At the HSE06 hybrid DFT level, monoclinic Ag$_{3}$Tl$_{3}$Te$_{4}$Se$_{2}$ (C2/m, monoclinic) shows a cell volume per atom of 26.6 Å3/atom.
According to HSE06 hybrid DFT, Bi3In5O12 (Ia-3d) has a cell volume per atom of 14.4 Å3/atom.
At the DFT (PBEsol) level, In3Ga4BP8 (P3m1) shows a cell volume per atom of 20.9 Å3/atom.
According to r2SCAN meta-GGA, tetragonal Ba$_{2}$TlNbO$_{6}$ (I4/m, tetragonal) has a cell volume per atom of 15.0 Å3/atom.
At the DFT (PBEsol) level, orthorhombic Co$_{2}$PtNi (Amm2, orthorhombic) (-1.5% biaxial strain in the (100) plane) shows a cell volume per atom of 11.4 Å3/atom.
At the r2SCAN meta-GGA level, orthorhombic PrMn$_{6}$Sn$_{6}$ (Immm, orthorhombic) shows a cell volume per atom of 20.1 Å3/atom.
At the r2SCAN+D3(BJ) level, tetragonal BCl (P4$_{2}$/nmc, tetragonal) shows a cell volume per atom of 21.5 Å3/atom. As measured, it has a volume of 22.29 Å³/atom (diffraction).
According to r2SCAN+U, Rb2NiRh3F12 (R-3m) has a cell volume per atom of 15.6 Å3/atom.
According to HSE06 hybrid DFT, tetragonal SmNiRuGe$_{2}$ (I$\bar{4}$m2, tetragonal) (at 1.5 GPa) has a cell volume per atom of 17.6 Å3/atom.
At the PET-OMAD-S (machine-learned potential) level, MgCdZn2S4 (Amm2) shows a cell volume per atom of 22.4 Å3/atom.
At the HSE06 hybrid DFT level, monoclinic Ni$_{7}$Ga$_{3}$ (C2/m, monoclinic) shows a cell volume per atom of 11.3 Å3/atom.
According to r2SCAN meta-GGA, rhombohedral PdPt$_{2}$Ag$_{4}$ (R$\bar{3}$m, rhombohedral) has a cell volume per atom of 16.6 Å3/atom.
According to r2SCAN meta-GGA, tetragonal Ba$_{2}$Pt$_{3}$CuGa$_{4}$ (P$\bar{4}$m2, tetragonal) has a cell volume per atom of 20.9 Å3/atom.
According to r2SCAN meta-GGA, cubic K$_{2}$NaYF$_{6}$ has a cell volume per atom of 16.6 Å3/atom.
According to vdW-DF-cx, monoclinic Li$_{2}$SO$_{4}$·H$_{2}$O (P2$_{1}$, monoclinic) has a cell volume per atom of 10.5 Å3/atom. Experimentally, it has a volume of 10.33 Å³/atom (diffraction).
According to r2SCAN meta-GGA, monoclinic PbGeSi (C2/m, monoclinic) has a cell volume per atom of 27.0 Å3/atom.
According to HSEsol, orthorhombic Au$_{2}$GaGe$_{2}$ (Cmc2$_{1}$, orthorhombic) has a cell volume per atom of 20.2 Å3/atom.
At the DFT (PBEsol) level, tetragonal SrTa$_{2}$Si$_{2}$C (P4/mmm, tetragonal) shows a cell volume per atom of 17.5 Å3/atom.
According to DFT (PBEsol), orthorhombic TiNb$_{2}$VN$_{4}$ (Pmm2, orthorhombic) has a cell volume per atom of 9.7 Å3/atom.
At the r2SCAN+D3(BJ)-ATM level, tetragonal ZrMo (P4/nmm, tetragonal) shows a cell volume per atom of 18.8 Å3/atom.
According to r2SCAN meta-GGA, CrB-type ScSi has a cell volume per atom of 18.1 Å3/atom.
According to r2SCAN meta-GGA, Mg3Pd4Al2 (P-3m1) has a cell volume per atom of 15.4 Å3/atom.
According to PET-OMat-S (machine-learned potential), orthorhombic CoNiFe$_{6}$ (Cmmm, orthorhombic) has a cell volume per atom of 11.4 Å3/atom.
At the HSEsol level, tetragonal Pb$_{4}$CGe$_{3}$ (P$\bar{4}$m2, tetragonal) (+1.5% biaxial strain in the (001) plane) shows a cell volume per atom of 27.5 Å3/atom.